Simulation summary

chalcopyrite CuAlSe2 (uniaxially strained by +2.25% along [110]) was studied in PET-OMat-S (machine-learned potential), where its volume equals 22.3 Å³ per atom. Measurements on unstrained CuAlSe2 (I-42d) find a volume of 21.54 Å³/atom (diffraction).
K7BaHfNb7O24 (R3m) was studied in r²SCAN, where its volume equals 13.2 Å³ per atom.
1T-GeS2 was studied in vdW-DF-cx, where its volume equals 19.5 Å³ per atom. In experiments on GeS2 (I-42d), the volume is 22.88 Å³/atom (diffraction).
Within GGA-PBEsol, InGaSb2 (P4/mmm) (uniaxially strained by +2% along [110]) is found to have a volume of 25.8 Å³ per atom.
ZrPtIn2 (Cmcm) was studied in r²SCAN, where its volume equals 20.4 Å³ per atom.
MgPa2O6 (C2/c) was studied in HSE, where its volume equals 12.2 Å³ per atom.
Within r2SCAN+rVV10, SrS2 (Immm) is found to have a volume of 26.3 Å³ per atom.
Sc2CrC2 (C2/m) was studied in r²SCAN, where its volume equals 13.6 Å³ per atom.
hcp Mn (P63/mmc) was studied in BEEF-vdW, where its volume equals 10.8 Å³ per atom. Measurements on Mn (I-43m) find a volume of 12.21 Å³/atom (298 K, diffraction).
Cs2PbO3 (Cmcm) was studied in r²SCAN, where its volume equals 22.6 Å³ per atom.
Li2RaSiSe4 (I-42m) was studied in HISS, where its volume equals 25.9 Å³ per atom.
Na4BrCl3 (Amm2) was studied in GGA-PBEsol, where its volume equals 32.1 Å³ per atom.
Hg9(AsO4)4 (R3c) was studied in r²SCAN, where its volume equals 15.3 Å³ per atom.
Within r2SCAN+rVV10, Rb3GdI4Br2 (C2) is found to have a volume of 48.2 Å³ per atom.
LaCrO4Cl (P21/c) was studied in r2SCAN+U, where its volume equals 16.9 Å³ per atom.
PdIn4 (P4/mmm) was studied in r²SCAN, where its volume equals 24.7 Å³ per atom.